{"compound": "shandite Co3Sn2S2", "lab value": "ordered moment = 0.3 μB (rhombohedral shandite, for Co, earlier transport measurements as cited)", "method": "PBE+D3", "Co spin magnetic moment ms [Bohr magnetons]": 0.35}